Calculated properties

Nb6C5 (niobium carbide) in P3112 by DFT (r2SCAN) -> average volume per atom 12 Å3/atom; vs experimental value: Nb6C5 (C2/m): volume = 12.00 Å³/atom (diffraction)